ZnSnSbP (I-42d, no. 122), randomly substituted solid solution
functional: HSE
calculated electronic band gap: 0.7 eV

Sc3NiRu2 (Cmmm)
functional: r²SCAN
calculated electronic band gap: 0.0 eV

Ca2O3V (P-3m1, no. 164)
functional: HSE
calculated electronic band gap: 3.1 eV

(100)-oriented Au2BaGaMg surface (I-4m2, no. 119), d_slab = 6.6 Å
functional: HSE
calculated electronic band gap: 0.0 eV

CdO3Zn2 (Imm2, no. 44)
functional: vdW-DF3-opt2
remark: doubtful: the gap is so narrow that the bands may be crossed or inverted
calculated electronic band gap: 0.1 eV

BaC2O2N2 (barium cyanate) (R-3c, no. 167)
functional: HSE
calculated electronic band gap: 6.0 eV

AgO4P (C2/c, no. 15)
functional: HSE
calculated electronic band gap: 2.5 eV

Cs4Np3O17Si4 (C2/m, no. 12)
functional: HSE
calculated electronic band gap: 0.9 eV

GaSe8Ti3V (R3m, no. 160)
functional: r²SCAN
calculated electronic band gap: 0.0 eV

MoSe3 (molybdenum triselenide) (C2, no. 5)
functional: r²SCAN+rVV10
calculated electronic band gap: 0.8 eV

cubic GaSe8V4
functional: B3LYP
calculated electronic band gap: 1.2 eV
lab value: band gap = 0.17 eV (cubic lacunar spinel, single crystal, 300 K, infrared reflectivity)

Br8CsTl2Zr (P2/m, no. 10)
functional: r²SCAN+rVV10
calculated electronic band gap: 0.0 eV

Al2Ca2O9Sn2 (Pbcn, no. 60)
functional: HSE
calculated electronic band gap: 4.8 eV

IrGa2 (Immm)
functional: HSE
calculated electronic band gap: 0.0 eV

SrPdP (I41md), -0.5% uniaxial strain along [100]
functional: HSE12
calculated electronic band gap: 0.0 eV

ScTiCu4GaAl (P4/mmm)
functional: HISS
calculated electronic band gap: 0.0 eV

Cs2Hg3S4 (Ibam, no. 72), using the r2SCAN-rVV10 relaxed structure
functional: PBE0
calculated electronic band gap: 3.6 eV
lab value: band gap = 2.81 eV (direct)

AsCu3S2Se2 (Cmm2, no. 35), m/n superlattice, m = 1, n = 1
functional: HSE
calculated electronic band gap: 0.0 eV

CsRb3Mg2I8 (Pm)
functional: r²SCAN+rVV10
calculated electronic band gap: 4.2 eV

LiGaCl4 (I-4)
functional: HSE
calculated electronic band gap: 6.2 eV

IrN2Rb2 (P-3m1, no. 164)
functional: r²SCAN+rVV10
calculated electronic band gap: 0.0 eV

AgInMg2Se4 (Cm, no. 8)
functional: HSE
calculated electronic band gap: 1.2 eV

tetragonal perovskite PTO
functional: GW (G0W0 from r²SCAN)
calculated electronic band gap: 3.5 eV

(001)-oriented Ni4Rh5 surface (I4/mmm, no. 139), d_slab = 5.5 Å
functional: HSE
calculated electronic band gap: 0.0 eV

CuSbSr (I41md, no. 109)
functional: r²SCAN+rVV10
calculated electronic band gap: 0.0 eV

Si4Ti7 (R-3m, no. 166)
functional: GGA-PBEsol
calculated electronic band gap: 0.0 eV

SrRuO3 (SRO) (C2/m, no. 12)
functional: HSE
calculated electronic band gap: 1.8 eV
lab value: SrRuO3 (Pnma): band gap = 0 eV (a metal, no gap)

CoNi2V (I-4m2, no. 119)
functional: r²SCAN
calculated electronic band gap: 0.0 eV

Cr4GeS8 (F-43m, no. 216)
functional: HSE
calculated electronic band gap: 0.8 eV

La2MgN2I2 (I4/mmm)
functional: HSE
calculated electronic band gap: 1.3 eV

3R-molybdenum disulphide
functional: GW (G0W0 from HSE06)
calculated electronic band gap: 1.5 eV

CdF6InV (C2, no. 5)
functional: HSE
calculated electronic band gap: 3.2 eV